Simulation summary

- HgTaVO6 in Cm: r²SCAN+D4 calculated smallest direct gap 2.03 eV
- HgPtF6 in R-3, nonmagnetic calculation: r2SCAN meta-GGA calculated smallest direct gap 2.34 eV
- plumbic chloride in P-6m2: DFT (PBE) calculated smallest direct gap 2.07 eV
- VOClF in Cc: r²SCAN+U calculated smallest direct gap 2.05 eV
- MgZn2As2 in P-3m1: HSE06 hybrid DFT calculated smallest direct gap 1.48 eV, calculated density 5.26 g cm⁻³
- Sr2GeS4 in P21: HSE06 hybrid DFT calculated smallest direct gap 3.72 eV
- Sr2ZnTeO6 in C2/m: HSE06 hybrid DFT calculated smallest direct gap 3.46 eV [expt.: band gap = 4.14 eV (powder, 298 K, diffuse reflectance)]
- MnPtF6 in R-3: HSE06 hybrid DFT calculated smallest direct gap 3.05 eV